{"compound": "cubic CoGaMnRh", "space_group": "F-43m, cubic", "method": "DFT-r2SCAN", "isochoric heat capacity (50 K) [J/(mol K)]": 19.2, "isochoric heat capacity (100 K) [J/(mol K)]": 56.8, "isochoric heat capacity (200 K) [J/(mol K)]": 85.2, "isochoric heat capacity (298 K) [J/(mol K)]": 92.8, "isochoric heat capacity (600 K) [J/(mol K)]": 98.0, "isochoric heat capacity (1000 K) [J/(mol K)]": 99.2}
{"compound": "orthorhombic CuKS", "space_group": "Pnma, orthorhombic", "method": "r²SCAN+rVV10", "isochoric heat capacity (50 K) [J/(mol K)]": 29.4, "isochoric heat capacity (100 K) [J/(mol K)]": 49.8, "isochoric heat capacity (200 K) [J/(mol K)]": 64.8, "isochoric heat capacity (298 K) [J/(mol K)]": 69.6, "isochoric heat capacity (600 K) [J/(mol K)]": 73.5, "isochoric heat capacity (1000 K) [J/(mol K)]": 74.4}
{"compound": "trigonal BiIrO6Sc", "space_group": "P-31c, trigonal", "method": "DFT-r2SCAN", "isochoric heat capacity (50 K) [J/(mol K)]": 36.0, "isochoric heat capacity (100 K) [J/(mol K)]": 77.4, "isochoric heat capacity (200 K) [J/(mol K)]": 141.3, "isochoric heat capacity (298 K) [J/(mol K)]": 175.5, "isochoric heat capacity (600 K) [J/(mol K)]": 209.7, "isochoric heat capacity (1000 K) [J/(mol K)]": 218.7}
{"compound": "Rb6Si2O7", "space_group": "P21/c", "method": "DFT-r2SCAN", "isochoric heat capacity (50 K) [J/(mol K)]": 116, "isochoric heat capacity (100 K) [J/(mol K)]": 194, "isochoric heat capacity (200 K) [J/(mol K)]": 262, "isochoric heat capacity (298 K) [J/(mol K)]": 300, "isochoric heat capacity (600 K) [J/(mol K)]": 346, "isochoric heat capacity (1000 K) [J/(mol K)]": 363}
{"compound": "K2TcF6", "space_group": "P-3m1", "method": "DFT-r2SCAN", "isochoric heat capacity (50 K) [J/(mol K)]": 59.4, "isochoric heat capacity (100 K) [J/(mol K)]": 117.0, "isochoric heat capacity (200 K) [J/(mol K)]": 170.1, "isochoric heat capacity (298 K) [J/(mol K)]": 193.5, "isochoric heat capacity (600 K) [J/(mol K)]": 215.1, "isochoric heat capacity (1000 K) [J/(mol K)]": 221.4}
{"compound": "cubic Pd17Se15", "space_group": "Pm-3m, cubic", "method": "DFT-r2SCAN", "isochoric heat capacity (50 K) [J/(mol K)]": 278, "isochoric heat capacity (100 K) [J/(mol K)]": 547, "isochoric heat capacity (200 K) [J/(mol K)]": 717, "isochoric heat capacity (298 K) [J/(mol K)]": 762, "isochoric heat capacity (600 K) [J/(mol K)]": 787, "isochoric heat capacity (1000 K) [J/(mol K)]": 794}
{"compound": "monoclinic Gd5O12V2", "space_group": "C2, monoclinic", "method": "r²SCAN+U", "isochoric heat capacity (50 K) [J/(mol K)]": 59, "isochoric heat capacity (100 K) [J/(mol K)]": 156, "isochoric heat capacity (200 K) [J/(mol K)]": 300, "isochoric heat capacity (298 K) [J/(mol K)]": 374, "isochoric heat capacity (600 K) [J/(mol K)]": 443, "isochoric heat capacity (1000 K) [J/(mol K)]": 462}
{"compound": "Y2CuZnAs2O2", "space_group": "P-4m2", "method": "DFT-r2SCAN", "isochoric heat capacity (50 K) [J/(mol K)]": 52.0, "isochoric heat capacity (100 K) [J/(mol K)]": 108.0, "isochoric heat capacity (200 K) [J/(mol K)]": 158.4, "isochoric heat capacity (298 K) [J/(mol K)]": 176.8, "isochoric heat capacity (600 K) [J/(mol K)]": 192.8, "isochoric heat capacity (1000 K) [J/(mol K)]": 196.8}
{"compound": "tetragonal Ge2Ir2Sr", "space_group": "I4/mmm, tetragonal", "method": "DFT-r2SCAN", "isochoric heat capacity (50 K) [J/(mol K)]": 39.5, "isochoric heat capacity (100 K) [J/(mol K)]": 82.5, "isochoric heat capacity (200 K) [J/(mol K)]": 111.0, "isochoric heat capacity (298 K) [J/(mol K)]": 118.0, "isochoric heat capacity (600 K) [J/(mol K)]": 123.0, "isochoric heat capacity (1000 K) [J/(mol K)]": 124.0}
{"compound": "MgSc2Se4 spinel", "method": "DFT-r2SCAN", "isochoric heat capacity (50 K) [J/(mol K)]": 49.7, "isochoric heat capacity (100 K) [J/(mol K)]": 109.2, "isochoric heat capacity (200 K) [J/(mol K)]": 151.9, "isochoric heat capacity (298 K) [J/(mol K)]": 163.8, "isochoric heat capacity (600 K) [J/(mol K)]": 171.5, "isochoric heat capacity (1000 K) [J/(mol K)]": 173.6}
{"compound": "cubic NdPd3S4", "space_group": "Pm-3n, cubic", "method": "DFT-r2SCAN", "isochoric heat capacity (50 K) [J/(mol K)]": 56.0, "isochoric heat capacity (100 K) [J/(mol K)]": 111.2, "isochoric heat capacity (200 K) [J/(mol K)]": 164.8, "isochoric heat capacity (298 K) [J/(mol K)]": 182.4, "isochoric heat capacity (600 K) [J/(mol K)]": 195.2, "isochoric heat capacity (1000 K) [J/(mol K)]": 197.6}
{"compound": "trigonal AsBaO6Pt", "space_group": "P312, trigonal", "method": "DFT-r2SCAN", "isochoric heat capacity (50 K) [J/(mol K)]": 34.2, "isochoric heat capacity (100 K) [J/(mol K)]": 72.9, "isochoric heat capacity (200 K) [J/(mol K)]": 133.2, "isochoric heat capacity (298 K) [J/(mol K)]": 168.3, "isochoric heat capacity (600 K) [J/(mol K)]": 207.0, "isochoric heat capacity (1000 K) [J/(mol K)]": 217.8}
{"compound": "tetragonal MgMnTe2", "space_group": "P-4m2, tetragonal", "method": "r²SCAN+rVV10", "isochoric heat capacity (50 K) [J/(mol K)]": 40.4, "isochoric heat capacity (100 K) [J/(mol K)]": 68.8, "isochoric heat capacity (200 K) [J/(mol K)]": 89.2, "isochoric heat capacity (298 K) [J/(mol K)]": 94.8, "isochoric heat capacity (600 K) [J/(mol K)]": 98.4, "isochoric heat capacity (1000 K) [J/(mol K)]": 99.2}
{"compound": "double perovskite La2O6RhZn", "method": "DFT-r2SCAN", "isochoric heat capacity (50 K) [J/(mol K)]": 38, "isochoric heat capacity (100 K) [J/(mol K)]": 96, "isochoric heat capacity (200 K) [J/(mol K)]": 172, "isochoric heat capacity (298 K) [J/(mol K)]": 206, "isochoric heat capacity (600 K) [J/(mol K)]": 237, "isochoric heat capacity (1000 K) [J/(mol K)]": 245}
{"compound": "Li2Si2O5", "space_group": "Ccc2", "method": "DFT-r2SCAN", "isochoric heat capacity (50 K) [J/(mol K)]": 12.6, "isochoric heat capacity (100 K) [J/(mol K)]": 42.3, "isochoric heat capacity (200 K) [J/(mol K)]": 101.7, "isochoric heat capacity (298 K) [J/(mol K)]": 141.3, "isochoric heat capacity (600 K) [J/(mol K)]": 192.6, "isochoric heat capacity (1000 K) [J/(mol K)]": 211.5, "experimental value": "heat capacity = 144.7 J/(mol K) (powder, 298.15 K, adiabatic calorimetry)"}
{"compound": "tetragonal Al8Cu4Yb", "space_group": "I4/mmm, tetragonal", "method": "DFT-r2SCAN", "isochoric heat capacity (50 K) [J/(mol K)]": 57, "isochoric heat capacity (100 K) [J/(mol K)]": 161, "isochoric heat capacity (200 K) [J/(mol K)]": 261, "isochoric heat capacity (298 K) [J/(mol K)]": 292, "isochoric heat capacity (600 K) [J/(mol K)]": 316, "isochoric heat capacity (1000 K) [J/(mol K)]": 321}
{"compound": "orthorhombic Cr2O6Pt", "space_group": "Pnnm, orthorhombic", "method": "r²SCAN+U", "isochoric heat capacity (50 K) [J/(mol K)]": 12.6, "isochoric heat capacity (100 K) [J/(mol K)]": 45.9, "isochoric heat capacity (200 K) [J/(mol K)]": 117.0, "isochoric heat capacity (298 K) [J/(mol K)]": 160.2, "isochoric heat capacity (600 K) [J/(mol K)]": 204.3, "isochoric heat capacity (1000 K) [J/(mol K)]": 216.9}
{"compound": "Pt2Si", "space_group": "I4/mmm", "method": "DFT-r2SCAN", "isochoric heat capacity (50 K) [J/(mol K)]": 22.5, "isochoric heat capacity (100 K) [J/(mol K)]": 44.1, "isochoric heat capacity (200 K) [J/(mol K)]": 62.4, "isochoric heat capacity (298 K) [J/(mol K)]": 68.4, "isochoric heat capacity (600 K) [J/(mol K)]": 73.2, "isochoric heat capacity (1000 K) [J/(mol K)]": 74.1}
{"compound": "orthorhombic O4Sn3", "space_group": "Pbam, orthorhombic", "method": "DFT-r2SCAN", "isochoric heat capacity (50 K) [J/(mol K)]": 35.0, "isochoric heat capacity (100 K) [J/(mol K)]": 70.0, "isochoric heat capacity (200 K) [J/(mol K)]": 119.0, "isochoric heat capacity (298 K) [J/(mol K)]": 143.5, "isochoric heat capacity (600 K) [J/(mol K)]": 165.2, "isochoric heat capacity (1000 K) [J/(mol K)]": 171.5}
{"compound": "triclinic CrPS4", "space_group": "P-1, triclinic", "method": "r²SCAN+rVV10", "isochoric heat capacity (50 K) [J/(mol K)]": 24.6, "isochoric heat capacity (100 K) [J/(mol K)]": 61.8, "isochoric heat capacity (200 K) [J/(mol K)]": 106.8, "isochoric heat capacity (298 K) [J/(mol K)]": 126.0, "isochoric heat capacity (600 K) [J/(mol K)]": 142.8, "isochoric heat capacity (1000 K) [J/(mol K)]": 147.0}
{"compound": "orthorhombic K2Te2Zn", "space_group": "Ibam, orthorhombic", "method": "r²SCAN+rVV10", "isochoric heat capacity (50 K) [J/(mol K)]": 65.5, "isochoric heat capacity (100 K) [J/(mol K)]": 102.5, "isochoric heat capacity (200 K) [J/(mol K)]": 118.5, "isochoric heat capacity (298 K) [J/(mol K)]": 122.0, "isochoric heat capacity (600 K) [J/(mol K)]": 124.0, "isochoric heat capacity (1000 K) [J/(mol K)]": 124.5}
{"compound": "orthorhombic LaN5Si3", "space_group": "P2_12_12_1, orthorhombic", "method": "DFT-r2SCAN", "isochoric heat capacity (50 K) [J/(mol K)]": 15.3, "isochoric heat capacity (100 K) [J/(mol K)]": 44.1, "isochoric heat capacity (200 K) [J/(mol K)]": 96.3, "isochoric heat capacity (298 K) [J/(mol K)]": 135.0, "isochoric heat capacity (600 K) [J/(mol K)]": 190.8, "isochoric heat capacity (1000 K) [J/(mol K)]": 210.6}
{"compound": "tetragonal BaFSe2Y", "space_group": "P4/mmm, tetragonal", "method": "r²SCAN+rVV10", "isochoric heat capacity (50 K) [J/(mol K)]": 58.0, "isochoric heat capacity (100 K) [J/(mol K)]": 91.0, "isochoric heat capacity (200 K) [J/(mol K)]": 111.5, "isochoric heat capacity (298 K) [J/(mol K)]": 118.0, "isochoric heat capacity (600 K) [J/(mol K)]": 123.0, "isochoric heat capacity (1000 K) [J/(mol K)]": 124.0}
{"compound": "monoclinic H2Mn3O16P4Sr2", "space_group": "P2_1/c, monoclinic", "method": "r²SCAN+U", "isochoric heat capacity (50 K) [J/(mol K)]": 86, "isochoric heat capacity (100 K) [J/(mol K)]": 208, "isochoric heat capacity (200 K) [J/(mol K)]": 348, "isochoric heat capacity (298 K) [J/(mol K)]": 435, "isochoric heat capacity (600 K) [J/(mol K)]": 567, "isochoric heat capacity (1000 K) [J/(mol K)]": 624}